First-principles data

| Compound | Symmetry | System | Functional | Remark | Result | lab value |
|---|---|---|---|---|---|---|
| vanadium fluorophosphate | P-1, no. 2 | - | r²SCAN+U | - | Bader partial charge averaged over V sites 2.37 e; Bader partial charge averaged over P sites 3.90 e; Bader partial charge averaged over O sites -1.40 e; Bader partial charge averaged over F sites -0.68 e | - |
| argentous fluoride | P6$_{3}$/mmc, no. 194 | +2.4% biaxial strain in the (0001) plane, other dimensions held | HSE06 hybrid DFT | doubtful: it relaxed to a cell whose proportions differ from the given one's by over 8%; without LO-TO splitting | top zone-centre optical mode 300 cm^-1 | - |
| ScSiTe$_{3}$ | R-3, no. 148 | temperature: 300 | derived from AMSET without the carriers' screening of phonons (r²SCAN's bands fitted to HSE06's, with spin-orbit coupling), and from the phonons' Boltzmann equation (r²SCAN+rVV10) | - | n-type zT_max at 900 K with κ$_{lat}$ extrapolated from 300 K 0.99 | - |
| Sc$_{2}$Pt$_{5}$Zn | Pbam, no. 55 | - | r2SCAN meta-GGA | - | volume 16 A^3/atom | - |
| L12 CrPt3 | Pm-3m | +2.25% biaxial strain in the (110) plane | HSE06 hybrid DFT | - | N(E) within ~0.2 eV of E$_{F}$ 0.649 states/eV per atom; spin polarisation near the Fermi level 20.97 %; largest local magnetic moment (spin contribution) 3.423 Bohr magnetons; energy difference ΔE with respect to the unstrained lattice -9.096 meV atom⁻¹; avg. in-plane stress (+ = tension) 7.075 GPa | unstrained CrPt3 (Pm-3m): ordered moment = 2.22 μB (for Cr, 300 K, ordered alloy) |
| tristrontium aluminate | I4/mmm, no. 139 | +2.4% biaxial strain in the (100) plane, other dimensions held | r2SCAN meta-GGA | - | mean nearest-neighbour (NN) spacing 2.073 Å; d$_{min}$(Al–first shell) 1.808 Å; distance from Al to its farthest first-shell neighbor 1.953 Å | - |
| NiCrTiS4 | Imma | - | HSE06 hybrid DFT | - | computed VBM–CBM gap 0.0 eV | - |
| CaC6 | P63/mmc | neutral Ca interstitial, 42-atom cell, Ca-rich | HSE06 hybrid DFT | doubtful: it includes the strain energy of another functional's geometry | defect formation enthalpy ΔH$_{f}$ 0.8 eV | - |
| magnesium monosulfide | P3m1, no. 156 | - | r²SCAN+D3(BJ)+SOC | - | volume 22 A^3/atom | MgS (Fm-3m): volume = 17.61 Å³/atom (diffraction) |
| ZrCu3Si2 | C2/m | - | r2SCAN meta-GGA | - | single-crystal elastic constant C11 218 GPa; single-crystal elastic constant C12 115 GPa; single-crystal elastic constant C13 126 GPa; single-crystal elastic constant C22 234 GPa; single-crystal elastic constant C23 102 GPa; single-crystal elastic constant C33 218 GPa | - |
| WPd4Au | Pmmm | - | r2SCAN meta-GGA | - | tungsten electric field gradient (V$_{zz}$) 7.33 ×10²¹ V/m² | - |
| ordered Al$_{0.25}$Ga$_{0.75}$P$_{0.5}$As$_{0.25}$Sb$_{0.25}$ | Pmm2, no. 25 | - | SCAN | - | computed VBM–CBM gap 0.7 eV | - |
| Sc$_{2}$ZrPd$_{4}$Si$_{4}$ | Immm, no. 71 | - | r2SCAN meta-GGA | - | unscreened intraband plasma energy 3.01 eV; smallest eigenvalue of the unscreened plasma frequency tensor 2.47 eV; lowest bulk plasmon energy 17.70 eV; α$_{s}$ (opaque sample) 48 %; luminous transmittance T$_{lum}$ for a 10 nm thin film 26 %; hyperbolic spectral bandwidth Δ(ħω) 0.00 eV | - |
| Ag$_{2}$CuZnF$_{6}$ | P2$_{1}$/c, no. 14 | - | r²SCAN+U | - | n(F 2p) per atom summed over filled states 5.7; F 2p-band center vs. VBM (occupied states) -3.82 eV | - |
| paramelaconite (Cu$_{4}$O$_{3}$) | - | -2.4% biaxial strain in the (110) plane, other dimensions held | r2SCAN meta-GGA | - | net magnetization 0.3 μ_B/atom | - |
| β-dialuminium titanium pentaoxide | - | substitutional Si impurity at the Al site ($\mathrm{Si_{Al}}$), in the growth that favours it most | r²SCAN with HSE06 band edges | further charges may be stable | formation energy in the +1 charge state with the Fermi level at the valence band maximum -2.89 eV; formation energy in the 0 charge state with the Fermi level at the valence band maximum 0.87 eV | - |
| Rb$_{3}$CaCe$_{3}$Se$_{8}$ | R-3m, no. 166 | - | r²SCAN+rVV10 | - | volume 33 A^3/atom | - |
| BaAl3Br12 | R3c | - | r²SCAN+rVV10 | - | enthalpy of formation -1.3 eV per atom | - |
| TaHfW$_{4}$Mo$_{2}$ | P-4m2, no. 115 | - | r2SCAN meta-GGA | - | bulk resistivity at room temperature 6 μΩ cm | - |
| Mg2Co3Ni | R-3m | - | r2SCAN meta-GGA | - | local magnetic moment on Mg -0.09 Bohr magnetons; local magnetic moment on Co 1.82 Bohr magnetons; local magnetic moment on Ni 0.56 Bohr magnetons | - |
| Zr$_{6}$MoSb$_{2}$ | P-62m, no. 189 | - | r2SCAN meta-GGA | - | ε′(633 nm) 1.2; imaginary part of the relative permittivity at 633 nm 21 | - |
| Ca$_{3}$Ni$_{3}$PdO$_{8}$ | R-3m, no. 166 | - | r²SCAN+U | - | n(Ni 3d) per atom summed over filled states 8.2; Ni 3d-band center vs. VBM (occupied states) -2.68 eV; n(Pd 4d) per atom summed over filled states 7.9; Pd 4d-band center vs. VBM (occupied states) -3.80 eV; n(O 2p) per atom summed over filled states 5.2; O 2p-band center vs. VBM (occupied states) -2.61 eV | - |
| ordered LiIn$_{0.5}$Ga$_{0.5}$S$_{1.5}$Se$_{0.5}$ | P1, no. 1 | - | r2SCAN meta-GGA | - | computed VBM–CBM gap 2.9 eV | - |
| TaV$_{3}$Mn$_{4}$ | Pmmm, no. 47 | - | r²SCAN+SOC | - | Ta orbital moment for magnetization along the a axis -0.043 Bohr magnetons; Ta orbital magnetic moment (spin quantization axis along c) -0.048 Bohr magnetons | - |